Within r2SCAN meta-GGA, CaP$_6$N$_{12}$H$_4$ (Cmce, No. 64) is found to have a volume of 10 Å^3/atom.
AlTi$_2$Zr (Cmcm, No. 63) was studied in r2SCAN meta-GGA, where its volume equals 18 Å^3/atom.
Within r2SCAN+U, PuMnRbO$_6$ (P312, No. 149) is found to have a volume of 17 Å^3/atom.
Within r2SCAN meta-GGA, BiO$_2$ (P6$_3$/mmc, No. 194) (no spin) is found to have a volume of 36 Å^3/atom. In the lab, BiO2 (P21/m) shows a volume of 23.80 Å³/atom (298 K, diffraction).
In5Ga3P8 (C2/m) was studied in r2SCAN meta-GGA, where its volume equals 19 Å^3/atom.
hexagonal diamond Si was studied in vdW-DF3-opt1, where its volume equals 20 Å^3/atom. In the lab, Si (Fd-3m) shows a volume of 20.02 Å³/atom (diffraction).
Within r2SCAN meta-GGA, ZrNiN$_2$ (P4/mmm, No. 123) is found to have a volume of 11 Å^3/atom.
NbMoC (Fdd2) was studied in r2SCAN meta-GGA, where its volume equals 13 Å^3/atom.